Computed values

Within HSE06+D3, a sheet of In4Se3S (space group P2/m) (2 layers) is found to have an energy of cleavage of 0.19 J/m². Within r2SCAN, LaIr2Ge4 (space group Pnma, orthorhombic) is found to have a zz component of the La electric-field-gradient tensor in its principal axis system of 4.78 ×10²¹ V/m², an EFG asymmetry (La) of 0.47, a magnitude of the La quadrupole coupling constant of 23.8 MHz and a highest nuclear quadrupole resonance frequency of lanthanum of 4.99 MHz. Within r2SCAN+rVV10 with HSE06 band edges, a Ba2PdF6(100)/lanthanum oxyfluoride (001) heterostructure is found to have a band offset VBM(film) − VBM(substrate) of -1.43 eV and a band offset CBM(film) − CBM(substrate) of -3.80 eV. Within r2SCAN, Bi2MgSnSeS4 (space group P3m1) is found to have a volume of 25.2 Å3/atom. Ag2HgSbTe4 (space group I-42m, tetragonal) was studied in WC, where its density of states within about 0.2 eV of the Fermi energy equals 0.437 states/eV per atom. Within r2SCAN+rVV10 shifted to the HSE06 gap, C2I2F4 (space group P21/c, monoclinic) is found to have a lowest photon energy with direct absorption coefficient α_dir ≥ 1 μm⁻¹ of 4.08 eV, a calculated onset energy in excess of the band gap Eg of 0.05 eV, a lowest photon energy with direct absorption coefficient α_dir ≥ 10 μm⁻¹ of 4.12 eV, a coefficient of direct absorption for 589 nm light of 0.00 per μm and an ideal solar cell efficiency for a 0.5 μm thick absorber with direct absorption only of 0.0 %. HoNiSi2 (space group Cmcm) was studied in r2SCAN, where its stiffness coefficient c11 equals 202 GPa, its stiffness coefficient c12 equals 99.3 GPa, its stiffness coefficient c13 equals 70.9 GPa, its stiffness coefficient c22 equals 215 GPa, its stiffness coefficient c23 equals 115 GPa and its stiffness coefficient c33 equals 235 GPa. A (001)-oriented surface of DyCd3 (space group Cmcm, orthorhombic) (terminated by DyCd3 over DyCd3) was studied in r2SCAN, where its specific surface energy equals 0.92 J/m². ScTiCo2Sb2 (space group Pmn21) was studied in r2SCAN, where its bulk modulus equals 129 GPa. Cr2Fe3Rh4 (space group C2/m) was studied in r2SCAN, where its mean Cr Bader volume equals 10.7 Å^3, its mean Fe Bader volume equals 11.5 Å^3 and its mean Rh Bader volume equals 16.1 Å^3. Within r2SCAN+U, Ba2CaCuMn2F14 (space group C2/c, monoclinic) is found to have a μ0M of 0.30 T. Within PBEsol, Fr2NaGaCl5F (space group I4mm, tetragonal) is found to have a bulk modulus of 23 GPa. Within HSE06, a vacancy on the arsenic sublattice adjacent to a carbon atom occupying an arsenic lattice site in cubic BAs (space group F-43m, cubic) (remark: C_As–v_As(0) can rearrange into a lower defect; v_As(+1) can rearrange into a lower defect) is found to have a binding energy for (C_As–V_As)^{0} formed from C_As^{-} + V_As^{+} (energy released on pairing) of 0.92 eV. Within r2SCAN, NaNpO2(CO3) (space group Pmn21, orthorhombic) is found to have a frequency of the highest phonon mode of 1612 cm^-1, a highest longitudinal-optic mode frequency at the Brillouin zone centre of 1608 cm^-1, an arithmetic mean of the phonon frequencies of 454 cm^-1, a Debye temperature ΘD based on the mean phonon frequency ⟨ω⟩ of 870 K, a largest phonon band gap of 298 cm^-1 and an E_ZPE of 84.4 meV/atom. Cs2NaYBr6 (space group P21/c, monoclinic) was studied in r2SCAN+U ΔSCF, scaled to measurement, where its estimated energy of the first Ce³⁺ 4f–5d absorption band equals 3.47 eV. Y4ScSe5 (space group I4/mmm) was studied in r2SCAN, where its imaginary part of the dielectric constant due to interband transitions at 3 eV equals 1.3 and its imaginary part of the dielectric constant due to interband transitions at 5 eV equals 6.2. Within r2SCAN+rVV10, Ag4SbSe4 (space group C2/m, monoclinic) is found to have an orbital-resolved DOS at EF for Ag 4d (eV⁻¹ per Ag atom) of 0.11, an orbital-resolved DOS at EF for Sb 5s (eV⁻¹ per Sb atom) of 0.20, an orbital-resolved DOS at EF for Sb 5p (eV⁻¹ per Sb atom) of 0.081 and an orbital-resolved DOS at EF for Se 4p (eV⁻¹ per Se atom) of 0.47. Within r2SCAN, BaSm2PdO5 (space group P4/mbm, tetragonal) is found to have a one-dimensional r.m.s. amplitude of vibration of barium atoms at 0 K of 0.038 Å, a one-dimensional r.m.s. amplitude of vibration of samarium atoms at 0 K of 0.031 Å, a one-dimensional r.m.s. amplitude of vibration of palladium atoms at 0 K of 0.031 Å and a one-dimensional r.m.s. amplitude of vibration of oxygen atoms at 0 K of 0.060 Å. Within r2SCAN+U+rVV10, Na3Fe2Br8 (space group C2/m) is found to have a total magnetic moment per atom of 0.69 Bohr magnetons per atom. MgTiIrPt (space group F-43m, cubic) was studied in r2SCAN, where its volume equals 15.1 Å3/atom. Within PBEsol, a (001) surface slab of ZrIn2 (approximately 14 Å thick, with Zn on the outermost In sites) is found to have an average nearest-neighbour interatomic distance of 2.978 Å, a geometric thickness (center to center of the outermost atoms) of 11.08 Å and a nearest-neighbor distance between a substituted site and the rest of the film of 3.032 Å. Within a learned potential, Si0.73Y0.27O1.09N0.51 glass is found to have a density ρ of 3.388 g/cm3, a number of atoms per unit volume of 76.919 atoms/nm³ and a mean cation co-ordination number of 4.661. Within r2SCAN, Li3In(PO4)2 (space group C2/m, monoclinic) is found to have a calculated E_gap of 4.44 eV. Within r2SCAN, TmZnGa (space group P63/mmc, hexagonal) is found to have a ρλ product along the least favorable axis of 33.2 ×10⁻¹⁶ Ω m². Within SOGGA, Al4NP2Sb (space group P-4m2, tetragonal) is found to have a lowest ω_opt(Γ) (< 0 if imaginary) of 50.68 cm^-1. ordered MoS0.5Se1.5 (space group P3m1, trigonal) was studied in r2SCAN-L (remark: doubtful: it includes the strain energy of another functional's geometry), where its formation energy from the elements equals -0.77 eV/atom. Within HSE06, an InGaAs2(001) [zincblende (100)]/copper aluminum ditelluride (001) heterostructure, coincidence cell 4 (remark: not checked against measurements) is found to have a band offset VBM(film) − VBM(substrate) of -0.35 eV and a band offset CBM(film) − CBM(substrate) of -1.87 eV. Within r2SCAN, a (10-2)-oriented surface of SmAcBe2O5 (space group P21/c, monoclinic) is found to have a specific surface energy of 1.16 J/m². Within r2SCAN+rVV10, aluminum antimonide (111)B with a SmRh(111) overlayer, coincidence cell 2 (remark: this method failed a lab check: work of separation) is found to have a work of separation of 2.72 J/m². Within r2SCAN, a neutral vacancy on the zinc sublattice in a sheet of MgZnBi (24-atom host supercell, chemical potentials taken from the elemental phases) is found to have a defect formation energy of -0.33 eV. Within r2SCAN, La2AgP2O (space group C2/m) (remark: doubtful: it includes the strain energy of another functional's geometry) is found to have a formation energy from the elements of -1.90 eV/atom. alpha-SrTa2O6 was studied in r2SCAN+D3, where its volume equals 13.1 Å3/atom. Experiment gives SrTa2O6 (Pnma) a volume of 13.12 Å³/atom (diffraction).